First-principles data

Task: estimate the r2SCAN+rVV10 result for AlSb [F-43m].
Answer: specific heat at 300 K 0.306 J/(g K)

Task: estimate the r2SCAN result for Mn8Co2C [Pmmm].
Answer: states at the Fermi level per eV per atom of its element (Mn 3d) 0.62, states at the Fermi level per eV per atom of its element (Co 3d) 0.32 and states at the Fermi level per eV per atom of its element (C 2p) 0.28

Q: What does r2SCAN+U give for orthorhombic MgNi2O4 (magnesium nickel oxide) [Cmcm, #63] (remark: metallic, and in good metals electrons carry most of the heat)?
A: The bulk over shear modulus is 2.17, the longitudinal sound speed is 7.52 km/s, the transverse sound speed is 4.01 km/s, the mean sound speed is 4.48 km/s, the Debye temperature is 643 K and the minimum lattice thermal conductivity is 2.0 W/(m K).

Task: estimate the r2SCAN result for a neutral Zn vacancy in Cd3ZnSe3Te [Pmm2] (32-atom cell).
Answer: mean outward shift of the defect site's first shell of neighbours -0.084 Å and largest shift of a host atom 0.202 Å

Q: What does r2SCAN give for orthorhombic TaNb2C2 (tantalum niobium carbide) [Immm, #71]?
A: The plasma frequency is 4.49 eV, the rms Fermi velocity is 5.47 ×10⁵ m/s, the resistivity times mean free path is 14.4 ×10⁻¹⁶ Ω m², the lowest plasma frequency is 3.12 eV, the highest plasma frequency is 6.29 eV and the resistivity times mean free path along best axis is 8.02 ×10⁻¹⁶ Ω m².

Task: estimate the r2SCAN result for LiAg5Au4 [P-1].
Answer: formation energy -0.15 eV/atom

Q: What does r2SCAN give for tetragonal SrPdAl6 intermetallic [P4/mmm, #123]?
A: The mean Bader basin volume (Sr) is 19.3 Å³, the mean Bader basin volume (Pd) is 33.9 Å³ and the mean Bader basin volume (Al) is 17.8 Å³.

Task: estimate the r2SCAN+U result for orthorhombic Ba4FeIr2O10 (barium iron iridium oxide) [Cmc21, #36].
Answer: calculated whole band gap of the insulating spin 0.58 eV

Q: What does AK13 give for CuSiO3 [Pmma] (remark: not the ground state)?
A: The largest spin moment on one atom is 0.685 μB.

Task: estimate the PBEsol result for β-Si3N4 [P63/m] (at 3 GPa).
Answer: lowest optical phonon at the zone centre (negative if imaginary) 171.4 cm⁻¹, mean lattice thermal conductivity at 300 K 147.6 W/(m K), lattice thermal conductivity across the c axis at 300 K 98.34 W/(m K), lattice thermal conductivity along the c axis at 300 K 246.1 W/(m K) and mean lattice thermal conductivity at 300 K with a single isotope of each element 153.6 W/(m K)
Measurements on Si3N4 (P63/m) at ambient pressure find a thermal conductivity of 30 W/(m K) (ceramic, hot-pressed with sintering aids) and a thermal conductivity of 69 W/(m K) (in the basal plane, 300 K). Measurements on Si3N4 (β, P63/m) at ambient pressure find a thermal conductivity of 180 W/(m K) (single crystal, along c, single grain within a sintered ceramic, thermoreflectance microscopy).

Q: What does r2SCAN+rVV10 give for trigonal K4U3Se9 (potassium uranium selenide) [P321, #150]?
A: The formation energy is -1.47 eV/atom.

Q: What does r2SCAN+U+rVV10 give for MnInF3 [P-1]?
A: The largest spin moment within a sphere is 4.22 μB.

Q: What does DD-RSH-CAM with spin-orbit coupling give for LaSbO4 [P21/c]?
A: The calculated band gap is 5.32 eV.

Q: What does HSE06 give for Te on Cd's site in CdZnTe2 [R3m] (remark: further charges may be stable)?
A: The transition level above valence band (+2/+1) is 0.19 eV, the transition level below conduction band (+2/+1) is 1.50 eV, the transition level above valence band (+1/0) is 0.50 eV, the transition level below conduction band (+1/0) is 1.19 eV, the transition level above valence band (0/-2) is 1.27 eV and the transition level below conduction band (0/-2) is 0.42 eV.

Task: estimate the r2SCAN with HSE06 band edges result for V_{Sc} in cubic YSc3O6 (yttrium scandium oxide) [Ia-3, #206].
Answer: unpaired electrons (charge +2) 1, unpaired electrons (charge 0) 1, unpaired electrons (charge -1) 0.00, unpaired electrons (charge -2) 1 and unpaired electrons (charge -3) 0.00

Q: What does HSE06+SOC give for free holes in trigonal HgSnS (mercury tin sulfide) [P3m1, #156]?
A: The highest power factor over relaxation time (300 K) is 14 ×10¹⁰ W/(m K² s), the highest power factor over relaxation time (600 K) is 30 ×10¹⁰ W/(m K² s) and the highest power factor over relaxation time (900 K) is 49 ×10¹⁰ W/(m K² s).